Computed values

| Formula | Space group | System | expt. | Functional | Remark | Result |
|---|---|---|---|---|---|---|
| NaRb2TlF6 | R-3 | -1.5% biaxial strain in the (0001) plane | - | HSE06+BSE | - | EB of the lowest-lying direct exciton 2.011 eV; energy of the lowest optically active exciton 4.134 eV; index of refraction n at a wavelength of 589 nm accounting for electron-hole attraction 1.604 |
| monoclinic V2TiBaO8 | C2/m | - | - | HSE06+BSE | - | EB of the lowest-lying direct exciton 0.850 eV; energy of the lowest optically active exciton 3.292 eV; index of refraction n at a wavelength of 589 nm accounting for electron-hole attraction 2.223 |
| orthorhombic tantalum(V) oxide | Cmmm | [100], [010] shear strain component = +5.4% | - | HSE06+BSE | doubtful: the reference from which the result counts may be unsound | EB of the lowest-lying direct exciton 0.660 eV |
| triclinic C14H14N4O4 | P-1 | - | - | HSE06+BSE | - | EB of the lowest-lying direct exciton 2.655 eV |
| rhombohedral magnesium zirconate | R-3 | - | - | HSE06+BSE | - | EB of the lowest-lying direct exciton 1.139 eV; energy of the lowest optically active exciton 5.218 eV; index of refraction n at a wavelength of 589 nm accounting for electron-hole attraction 2.020 |
| KCs2F3 | I4/mmm | - | - | HSE06+BSE | - | EB of the lowest-lying direct exciton 1.083 eV; energy of the lowest optically active exciton 3.536 eV; index of refraction n at a wavelength of 589 nm accounting for electron-hole attraction 1.534 |
| orthorhombic sulphuryl chloride | Fdd2 | external pressure of 1 GPa | - | HSE06+BSE | - | EB of the lowest-lying direct exciton 2.836 eV; energy of the lowest optically active exciton 4.859 eV; index of refraction n at a wavelength of 589 nm accounting for electron-hole attraction 1.764 |
| cubic zinc peroxide | Pa-3 | [111] axis strained uniaxially by +3% | - | HSE06+BSE | - | EB of the lowest-lying direct exciton 1.071 eV; energy of the lowest optically active exciton 3.450 eV; index of refraction n at a wavelength of 589 nm accounting for electron-hole attraction 1.918 |
| monoclinic silver metavanadate | C2/m | in the unit cell of AgTaO3 | - | HSE06+BSE | - | EB of the lowest-lying direct exciton 0.614 eV; energy of the lowest optically active exciton 2.424 eV |
| NaCaScF6 | P3 | on the lattice of NaCaYF6 | - | HSE06+BSE | - | EB of the lowest-lying direct exciton 2.463 eV; energy of the lowest optically active exciton 6.309 eV; index of refraction n at a wavelength of 589 nm accounting for electron-hole attraction 1.611 |
| monoclinic WMoBa2O8 | P2/c | 2/2 superlattice | - | HSE06+BSE | - | EB of the lowest-lying direct exciton 2.073 eV; energy of the lowest optically active exciton 4.499 eV; index of refraction n at a wavelength of 589 nm accounting for electron-hole attraction 1.949 |
| r-boron nitride | - | - | BN (F-43m): refractive index = 2.1 (300 K, infrared); BN (hexagonal, P63/mmc): exciton binding energy = 130 meV | HSE06+BSE | - | EB of the lowest-lying direct exciton 0.829 eV; energy of the lowest optically active exciton 5.199 eV; index of refraction n at a wavelength of 589 nm accounting for electron-hole attraction 2.192 |
| monoclinic VCa3O4 | P2/c | - | - | HSE06+BSE | - | EB of the lowest-lying direct exciton 2.368 eV |
| orthorhombic TlRb2AsO4 | Imm2 | - | - | HSE06+BSE | - | EB of the lowest-lying direct exciton 1.025 eV; energy of the lowest optically active exciton 3.891 eV; index of refraction n at a wavelength of 589 nm accounting for electron-hole attraction 2.000 |
| calomel (dimercury dichloride) | - | - | refractive index = 2.66 (tetragonal, at 589 nm, higher of two listed values) | G0W0+BSE | - | EB of the lowest-lying direct exciton 0.733 eV; energy of the lowest optically active exciton 4.547 eV; index of refraction n at a wavelength of 589 nm accounting for electron-hole attraction 2.227 |
| K4WO5 | I4 | +2% biaxial strain in the (110) plane, other dimensions held | - | HSE06+BSE | - | EB of the lowest-lying direct exciton 1.549 eV; energy of the lowest optically active exciton 3.563 eV; index of refraction n at a wavelength of 589 nm accounting for electron-hole attraction 1.821 |